SnIrTi6 (Amm2)
functional: DFT-r2SCAN
net magnetic moment μ: 0.00 μ_B/atom

Pd4Sr3Ge2 (C2/m)
functional: DFT-r2SCAN
G-modulus: 16.7 GPa
tensile modulus: 45.5 GPa
Poisson ratio: 0.36
mass per unit volume: 6.50 g/cm³
B: 54.9 GPa
universal anisotropy index A^U: 1.6

iridium sesquisulfide (R-3c), T = 600 K
functional: DFT-r2SCAN
lattice contribution to the thermal conductivity along a within one grain of size 100 nm: 8.6 W m-1 K-1
lattice contribution to the thermal conductivity along b within one grain of size 100 nm: 8.6 W m-1 K-1
c-axis κph within one 100 nm crystallite: 8.3 W m-1 K-1

CeRhGe3 (I4mm)
functional: DFT-r2SCAN
maximum local spin magnetic moment μ_spin within a sphere: 0.96 μ_B
experiment: ordered moment = 0.45 μB (for Ce, the amplitude of a spin-density wave, at 1.5 K, by neutron diffraction, on a powder)

LiAs3O8 (C2/m), (001)-plane biaxial strain: +3%
functional: DFT-HSE06
calculated minimum direct energy gap: 2.714 eV

wurtzite-derived beryllium silicon nitride, (001)-plane biaxial strain: +1.6%
functional: DFT-PBEsol
remark: without LO-TO splitting
highest-frequency Γ mode without LO–TO splitting: 904 1/cm

Al4V2Ti (I4/mmm)
functional: DFT-r2SCAN
elastic tensor component C11: 239 GPa
elastic tensor component C12: 111 GPa
elastic tensor component C13: 65.8 GPa
elastic tensor component C33: 269 GPa
elastic tensor component C44: 99.3 GPa
elastic tensor component C66: 137 GPa

La2OBr3 (C2/m)
functional: r2SCAN+rVV10
electron population outside the atomic regions per formula unit: 0.10

Au6Cu6Ca (Immm)
functional: DFT-r2SCAN
unscreened free-carrier plasma energy ħω_p: 5.81 eV
lowest bare plasma energy over all polarisations: 5.40 eV
LSPR quality factor −ε′/ε″ (λ = 633 nm): 1.1
solar absorptance αs (opaque): 26 %
T_vis of a 10 nm film: 37 %
width of the hyperbolic region: 0.00 eV

Zn2Au2Y3Si4 (Immm)
functional: DFT-r2SCAN
(ρλ)_max (worst transport axis): 41.4 ×10⁻¹⁶ Ω m²

monoclinic lanthanum vanadate (010) grown on tetragonal AlInP2(112) [zincblende (110)]
functional: r2SCAN+rVV10 with HSE06 band edges
hole barrier from the film into the substrate: -3.48 eV
electron barrier from the substrate into the film: -0.55 eV

NiCo2Ti3 (P4/mmm)
functional: DFT-r2SCAN
⟨V_Bader⟩(Ti): 10.0 Å^3
⟨V_Bader⟩(Co): 16.7 Å^3
⟨V_Bader⟩(Ni): 16.7 Å^3

La3Zn2Si2 (C2/m)
functional: DFT-r2SCAN
ħω_p: 3.01 eV
root-mean-square Fermi velocity: 3.62 ×10⁵ m/s
λ × ρ0: 20.9 ×10⁻¹⁶ Ω m²
min. plasma freq.: 2.65 eV
maximum plasma frequency: 3.54 eV
figure of merit ρλ along the optimal transport axis: 15.2 ×10⁻¹⁶ Ω m²

In3YS6 (P21/m), F substituting for S, reduced coordinates (0.96, 0.25, 0.1), position 2e
functional: r2SCAN with HSE06 band edges
remark: further charges may be stable
(+1/0) charge transition level above the VBM: 1.97 eV
donor ionization energy (+1/0): 0.01 eV

YDS (Pnma)
functional: DFT-r2SCAN
electron self-trapping energy: 0.39 eV
depth of the electron polaron state below the conduction band minimum: 2.67 eV
depth of the self-trapped electron level on Y: 2.67 eV

Ti3NiBi (P21/m)
functional: DFT-r2SCAN
ΔEf: -0.25 eV/atom

Ni12CrTi3 (P4/mmm)
functional: DFT-r2SCAN
ħω_p: 2.40 eV
root-mean-square Fermi velocity: 1.89 ×10⁵ m/s
λ × ρ0: 28.4 ×10⁻¹⁶ Ω m²
min. plasma freq.: 1.99 eV
maximum plasma frequency: 2.58 eV
figure of merit ρλ along the optimal transport axis: 21.9 ×10⁻¹⁶ Ω m²

iridium sesquiselenide (R-3c)
functional: r2SCAN+SOC
remark: The undoped crystal's own electrons and holes change the coefficient by 10 μV/K or more up to 10¹⁸ per cm³ at 600 K and up to 10¹⁹ at 900 K, and the second set's often at heavier doping and lower temperature too. Those values hang on the gap, and on giving electrons and holes the same relaxation time. r2SCAN usually makes a gap too narrow. HSE06 gives these bands a gap of 1.07 eV
Seebeck coefficient at zero doping and T = 300 K: 308 μV K⁻¹
Seebeck coefficient at zero doping and T = 600 K: 92 μV K⁻¹
Seebeck coefficient at zero doping and T = 900 K: 38 μV K⁻¹

Ba2SrTe3 (Immm)
functional: r2SCAN shifted to the HSE06 gap+SOC
calculated onset–gap separation (E_onset − E_gap): 0.48 eV
direct absorption onset at α = 10 μm⁻¹: 3.06 eV
direct-transition absorption coefficient α(589 nm): 0.00 per μm
η_max of an ideal 0.5 μm thick solar cell (direct transitions only): 8.8 %

Ga2AuCa8 (C2/m)
functional: DFT-r2SCAN
⟨V_Bader⟩(Ca): 18.8 Å^3
⟨V_Bader⟩(Au): 66.7 Å^3
⟨V_Bader⟩(Ga): 59.4 Å^3

ordered In0.25Al0.75Sb (P-43m), C substituting for Sb, at the defect's most favorable μ limit
functional: r2SCAN+rVV10 with HSE06 band edges
defect formation energy E^f for a mid-gap Fermi level: 1.76 eV

Sr3NF3 (Pm-3m)
functional: DFT-r2SCAN
mean Bader effective charge QB of Sr: 1.55 e
mean Bader effective charge QB of N: -2.03 e
mean Bader effective charge QB of F: -0.87 e

amorphous germanium-arsenic-tellurium-selenium (20 at.% Ge, 30 at.% As, 40 at.% Te and 10 at.% Se)
functional: r2SCAN with HSE06's shift
remark: a learned potential made the glass; this method failed a lab check: Tauc gap, between like materials
calculated optical band gap (Tauc): 0.796 eV

LaLuO2Te (I4mm)
functional: SevenNet-l3i5 (machine-learned potential)
elastic constant C11: 141.7 GPa
elastic constant C12: 47.44 GPa
elastic constant C13: 30.71 GPa
elastic constant C33: 89.49 GPa
elastic constant C44: -5.37 GPa